Simulation summary

SrMnN3 [Cmcm] by r2SCAN → formation energy from the elements -0.6 eV atom⁻¹
Fe2GeSi [P4/mmm], (110) surface, no spin by r2SCAN → work function 4.8 eV
HfIrLiSn [F-43m] by PBEsol → elastic stiffness coefficient c<sub>44</sub> 110.6 GPa, Voigt-Reuss-Hill Poisson ratio ν<sub>VRH</sub> 0.279, polycrystalline longitudinal sound velocity 4.581 km/s, polycrystalline transverse sound velocity 2.537 km/s, Debye temperature (elastic) 331.7 K
Ge2SeS [Pmc21] by r2SCAN+rVV10 → electron effective mass m* 0.34 m_0
InTe<sub>4</sub>Y<sub>5</sub> [I4/m] by HSE06 → computed energy gap 0.0 eV
NaPdSe<sub>3</sub>U [Cmcm] by r2SCAN → mean Bader basin volume V<sub>Bader</sub> of Na 10.5 Å^3, mean Bader basin volume V<sub>Bader</sub> of Pd 20.3 Å^3, mean Bader basin volume V<sub>Bader</sub> of U 19.8 Å^3, mean Bader basin volume V<sub>Bader</sub> of Se 31.4 Å^3
CdHg<sub>3</sub>Te<sub>4</sub> [Amm2] by PET-OMat-S (machine-learned potential) → lowest ω<sub>opt</sub>(Γ) (< 0 if imaginary) 22.17 cm⁻¹
Ge<sub>3</sub>La<sub>3</sub>Pt<sub>2</sub> [Cmcm] by r2SCAN → CIELAB lightness L* 72, CIELAB red-green coordinate a* 2, CIELAB b* 3, C*<sub>ab</sub> 4
VPd4Pt4 [I4/mmm] by r2SCAN → bare conduction-electron plasma energy E<sub>p</sub> 4.80 eV, minimum unscreened plasma energy over polarizations 4.53 eV, plasmonic quality factor −ε<sub>1</sub>/ε<sub>2</sub> at 633 nm 0.79, opaque-surface solar absorptance α<sub>sol</sub> 24 %, VLT (10 nm film) 14 %, spectral extent of optical hyperbolicity 0.00 eV
Au<sub>2</sub>CdSiTe<sub>4</sub> [I-42m] by r2SCAN+rVV10 → formation energy from the elements -0.1 eV atom⁻¹
Bi<sub>2</sub>MgS<sub>4</sub> [Fd-3m] by r2SCAN+rVV10 → η<sub>Q</sub>(S) 0.00, magnitude of C<sub>Q</sub>(S) 3.55 MHz, highest ν<sub>NQR</sub>(S) 1.78 MHz
Cu<sub>2</sub>MoSe<sub>4</sub> [P-42m], Mn<sub>Cu</sub> by r2SCAN+rVV10 with HSE06 band edges → N<sub>unpaired</sub> (q = +1) 5, N<sub>unpaired</sub> (q = 0) 4, N<sub>unpaired</sub> (q = -1) 3
Cu<sub>2</sub>GdLa<sub>3</sub>O<sub>8</sub> [P4mm] by r2SCAN shifted to the HSE06 gap → ordinary index n<sub>o</sub> at 589 nm (E ⊥ c) 2.64, refractive index n in the crystallographic c direction at λ = 589 nm 2.02
Gd3MnGaS7 [P63] by r2SCAN → net magnetic moment μ 0.0 μ_B/atom
Mg3Rh4Sn4 [Immm] by r2SCAN → Re(ε) at 633 nm -0.79, imaginary dielectric function ε<sub>2</sub>(633 nm) 17
Y3AgAl2 [P4/mmm] by r2SCAN → Y–Al nearest-neighbor distance 3.12 Å, Y–Ag nearest-neighbor distance 3.13 Å
Ti3Cr2Si3 [P63/mcm] by r2SCAN → Drude plasma energy ħΩ_p 2.53 eV, r.m.s. Fermi speed 2.45 ×10⁵ m/s, ρ<sub>0</sub> × λ 19.7 ×10⁻¹⁶ Ω m², ω<sub>p</sub>,min 1.14 eV, highest plasma frequency ω<sub>p</sub> in any direction 4.08 eV, electrical resistivity times electron mean free path (ρ·λ) for transport along the best axis 7.89 ×10⁻¹⁶ Ω m²
F<sub>6</sub>K<sub>3</sub>V [C2/m] by r2SCAN+U → magnetisation μ<sub>0M</sub> 0.14 T
2H-barium nickel trioxide [P6₃/mmc, hexagonal], -1% uniaxial strain parallel to [0001] by PBEsol → volume per atom 13 Å3/atom; vs measured: unstrained BaNiO3 (P63/mmc): volume 13.20 Å³/atom (diffraction)
AlNi<sub>2</sub>Pt<sub>2</sub>Si<sub>7</sub> [Fmm2] by MACE-MPA-0 (machine-learned potential) → isotropic shear modulus μ (Hill approximation) 35.80 GPa, E<sub>VRH</sub> 99.34 GPa, maximum phonon frequency at Γ (simulation cell) 341.6 cm⁻¹, ΔE<sub>mix</sub> vs. P4/mmm NiPtAl<sub>4</sub> and P4/mmm NiPtSi<sub>4</sub> -43.14 meV/atom, Voigt-Reuss-Hill Poisson ratio ν<sub>VRH</sub> 0.388, polycrystalline longitudinal sound velocity 5.382 km/s
As<sub>2</sub>B<sub>5</sub>N<sub>3</sub> [Cm], (001)-plane biaxial strain: +2% by r2SCAN → volume per atom 9 Å3/atom
Dy2O3 [Ia-3], Cl on O's site, in the growth that favours it most by r2SCAN with HSE06 band edges (remark: further charges may be stable) → E<sub>form</sub> (E<sub>F</sub> at midgap) 0.01 eV
Ca<sub>2</sub>K<sub>2</sub>O<sub>7</sub>Si<sub>2</sub> [P-31m] by r2SCAN with the gap of HSE06, with independent particles → maximum principal long-wavelength index of refraction 1.66, E<sub>0</sub> (Wemple-DiDomenico model) 12.8 eV
GaInSSe<sub>2</sub>TeZn [P1] by HISS → lowest ω<sub>opt</sub>(Γ) (< 0 if imaginary) 68.48 cm⁻¹
Cs2RbCeCl6 [Fm-3m] by r2SCAN+U → cesium 5p occupation number per atom 6.0, centroid of the occupied Cs 5p PDOS (E<sub>VBM</sub> = 0) -8.84 eV, rubidium 4p occupation number per atom 6.0, centroid of the occupied Rb 4p PDOS (E<sub>VBM</sub> = 0) -10.36 eV, cerium 5d occupation number per atom 1.6, cerium 4f occupation number per atom 1.2
C20H26Cl4F2N8P4 [P-1] by r2SCAN+rVV10 → mean Bader basin volume V<sub>Bader</sub> of C 9.5 Å^3, mean Bader basin volume V<sub>Bader</sub> of H 6.5 Å^3, mean Bader basin volume V<sub>Bader</sub> of P 4.0 Å^3, mean Bader basin volume V<sub>Bader</sub> of N 15.3 Å^3, mean Bader basin volume V<sub>Bader</sub> of Cl 31.7 Å^3, mean Bader basin volume V<sub>Bader</sub> of F 16.1 Å^3
MgSiF6 [P-31c] by r2SCAN → principal EFG component V<sub>zz</sub> at the Mg site -0.59 ×10²¹ V/m², η<sub>Q</sub>(Mg) 0.00, magnitude of C<sub>Q</sub>(Mg) 2.86 MHz, highest ν<sub>NQR</sub>(Mg) 0.857 MHz, principal EFG component V<sub>zz</sub> at the Si site -0.17 ×10²¹ V/m², η<sub>Q</sub>(Si) 0.00
GeNa<sub>4</sub>O<sub>6</sub>Pd [C2] by r2SCAN → hole effective mass at 7° from the a axis 5.2 m_0, hole effective mass along the b axis 5.5 m_0, m<sub>h</sub>* (7° from c*) 12 m_0
Nb<sub>2</sub>O<sub>7</sub>Ti [Cm] by r2SCAN shifted to the HSE06 gap → photon energy hν at the 1 per micron onset of direct absorption 4.00 eV, computed excess of the optical onset over the energy gap 0.48 eV, photon energy hν at the 10 per micron onset of direct absorption 4.51 eV, α at 589 nm (direct transitions only) 0.00 per μm, ideal PCE at 0.5 μm absorber thickness (direct transitions only) 0.1 %
Li<sub>2</sub>O<sub>2</sub> [P-62m] by HSE06 → optical dielectric constant 2.69, refractive index 1.64, birefringence magnitude 0.302, electronic zero-frequency reflectivity R(0) 0.059, optical polarizability 2.76 Å³ per formula unit
B<sub>2</sub>BaO<sub>6</sub>Zr [R-3], V<sub>O</sub> by HSE06 (remark: further charges may be stable) → (0/2+) level relative to the valence band maximum 3.38 eV, (0/2+) level's depth below the conduction band minimum 2.68 eV, (-/0) level relative to the valence band maximum 5.28 eV, (-/0) level's depth below the conduction band minimum 0.78 eV, (2-/-) level relative to the valence band maximum 5.80 eV, (2-/-) level's depth below the conduction band minimum 0.26 eV
cubic Nb<sub>3</sub>Pt(100) on top of orthorhombic K<sub>2</sub>S<sub>3</sub>(010) by r2SCAN+rVV10 → shortest nearest-neighbour distance across the interface 2.44 Å, interface dipole 0.372 eV